Computed values

According to DFT-r2SCAN, Si in dilute solid solution in cubic Ti2C (remark: it replaces C) has an enthalpy of solution at saturation of 3.22 eV, a volume change ΔV of 10.6 Å³ per solute atom and a strongest solute–vacancy binding energy among neighboring sites of 0.31 eV.
According to DFT-r2SCAN, Sr2IrO4 (space group I4/mmm) (remark: has imaginary modes; without LO-TO splitting) has a top zone-centre optical mode of 682 cm-1. In experiments on Sr2IrO4 (layered perovskite (Ruddlesden-Popper n=1), I41/acd), the highest zone-centre phonon is 693 cm⁻¹ (single crystal, 50 K, Raman scattering).
According to r2SCAN+rVV10, monoclinic Sn3Se2S2 (space group C2/m) has a Bader volume averaged over Sn sites of 24.7 Å³, a Bader volume averaged over Se sites of 32.9 Å³ and a Bader volume averaged over S sites of 25.8 Å³.
At the r2SCAN+rVV10 level, the 119Sn Mössbauer spectrum of La3SnO (space group Imm2) shows a Sn isomer shift δ (vs. CaSnO3 or SnO2) of 1.89 mm/s, a quadrupole splitting ΔEQ of Sn of 0.63 mm/s, a principal EFG component Vzz at the Sn site of -7.57 ×10²¹ V/m² and a quadrupole asymmetry parameter for tin of 0.19.
According to SevenNet-0 (machine-learned potential), monoclinic CsGaO2 (space group C2/m) has a shear modulus (VRH average) of 31.33 GPa, a modulus of elasticity (Hill average) of 84.79 GPa, a VRH Poisson's ratio of 0.353, a polycrystalline longitudinal sound velocity of 4.681 km s⁻¹, a polycrystalline transverse sound velocity of 2.229 km s⁻¹ and a Debye temperature ΘD from the average sound velocity of 299.7 K.
According to DFT-r2SCAN, monoclinic RbFeCrS3 (space group P2_1/m) has a net magnetization of 0.2 μB/atom.
At the HSE06 with spin–orbit coupling level, mobile holes (h⁺) in orthorhombic CrO3 (space group Ama2) shows a Seebeck coefficient at room temperature and a carrier concentration of 1e+18 cm⁻³ of 734 uV/K, a Seebeck coefficient at room temperature and a carrier concentration of 1e+19 cm⁻³ of 536 uV/K, a Seebeck coefficient at room temperature and a carrier concentration of 1e+20 cm⁻³ of 338 uV/K and a Seebeck coefficient at room temperature and a carrier concentration of 1e+21 cm⁻³ of 149 uV/K.
According to DFT-r2SCAN, C40 NbSi2 (space group P6_222) (-1.5% isotropic strain within the (10-10) plane) has a computed energy band gap of 0.0 eV. As measured, unstrained NbSi2 (P6222) has a band gap of 0 eV (a metal, no gap).